First-principles data

Task: estimate the r2SCAN result for FeCo in Imma.
Answer: Fe 3d partial density of states at the Fermi level per eV per Fe atom 0.34 and Co 3d partial density of states at the Fermi level per eV per Co atom 0.39

Q: What does PBEsol give for a (0 0 1)-oriented surface of SnZrHf in P4/nmm, #129 (7.9 Å thick film)?
A: The work function φ is 3.7 eV.

Task: estimate the rVV10 result for C2N2Te3 in Pnma, #62 (biaxially strained by +3.6% in the (100) plane).
Answer: strain-induced change in total energy 4.513 meV/atom and mean in-plane stress σ∥ (positive = tensile) 0.717 GPa

Q: What does r2SCAN give for Cr4CoAgSe8 in F-43m, #216?
A: The magnetic moment is 0.6 μB per atom.

Q: What does r2SCAN shifted to the HSE06 gap+SOC give for Cs2U3HfO12 in R-3m?
A: The refractive index in the long-wavelength limit is 1.96, the ε∞ is 3.84, the RI at 589 nm is 2.02, the optical anisotropy Δn in the long-wavelength limit is 0.003, the Δn(589 nm) is 0.015 and the reciprocal dispersive power is 22.

Task: estimate the rVV10 result for β-GaSe in P63/mmc (-1.5% uniaxial strain along [1-100]).
Answer: theoretical minimum direct energy gap 0.486 eV
Experimentally, unstrained GaSe (P63/mmc) has a smallest direct gap of 1.97 eV (powder, diffuse reflectance).

Q: What does r2SCAN give for Ca3Sc2Se6O18 in R-3c, #167?
A: The mean Ca on-site force constant is 92 N/m, the mean Sc on-site force constant is 252 N/m, the mean Se on-site force constant is 561 N/m and the mean O on-site force constant is 227 N/m.

Q: What does r2SCAN+rVV10 give for AuPtPdTe4 in Imma, #74?
A: The ε2 at 0.5 eV excluding the intraband (Drude) term is 45, the ε2 at 0.75 eV excluding the intraband (Drude) term is 42, the ε2 at 1 eV excluding the intraband (Drude) term is 33, the ε2 at 1.25 eV excluding the intraband (Drude) term is 22, the ε2 at 1.5 eV excluding the intraband (Drude) term is 20 and the ε2 at 2 eV excluding the intraband (Drude) term is 15.

Q: What does r2SCAN give for NaEr(SO4)2 in P21/m?
A: The G-modulus is 24.9 GPa, the modulus of elasticity in tension is 62.7 GPa, the Poisson's ratio (μ) is 0.26, the theoretical density is 4.23 g/cm^3, the bulk modulus of elasticity is 37.6 GPa and the elastic anisotropy (universal index) is 3.4.
In the lab, NaEr(SO4)2 (phase not stated) shows a density of 4.1 g/cm³ (pycnometry).

Q: What does r2SCAN give for VNbS5 in Pnma, #62?
A: The lowest optical phonon frequency at Γ (imaginary shown as negative) is -242.1 1/cm.

Task: estimate the r2SCAN+rVV10 result for ML InSe supported on Cr(110) (remark: the sheet didn't stay whole).
Answer: Wad (unrelaxed) 3.919 J/m², monolayer–substrate separation 1.941 Å, contact work function 5.041 eV and vacuum level change (sheet-covered minus bare surface) 0.068 eV

Task: estimate the r2SCAN+rVV10 result for Ba2OS in Pnma.
Answer: O-site Vzz -1.98 ×10²¹ V/m², ηQ(O) 0.93, modulus of the oxygen nuclear quadrupole coupling e²Qq/h 1.23 MHz, max. NQR freq. (O) 0.329 MHz, S-site Vzz -1.65 ×10²¹ V/m² and ηQ(S) 0.78

Q: What does HSE06 give for Al2ZnSe3S in Cm, #8 (remark: doubtful: it includes the strain energy of another functional's geometry)?
A: The formation energy referenced to the P-42m phases of ZnAl2Se4 and ZnAl2S4 is 4.695 meV/atom.

Task: estimate the MS-B86bl result for a (1 1 0)-oriented surface of RuTa8 in I4/mmm, #139 (13.8 Å thick film).
Answer: electronic DOS in a window of about ±0.2 eV centered on the Fermi energy 1.022 states/eV per atom

Q: What does r2SCAN give for Sn8Au2Pt in C2/m, #12?
A: The unscreened Drude ħω_p is 5.45 eV, the lowest principal unscreened plasma frequency is 4.86 eV, the lowest plasmon energy ħω_pl is 12.66 eV, the plasmonic quality factor −ε1/ε2 at 633 nm is 0.91, the solar absorptivity of the opaque material is 23 % and the fraction of daylight transmitted by a 10-nm-thick film is 14 %.

Task: estimate the HSE06 result for Sn2Pt2Rh in P-3m1, #164 (same cell size and shape as RhPt2Ga2).
Answer: electronic DOS in a window of about ±0.2 eV centered on the Fermi energy 0.439 states/eV per atom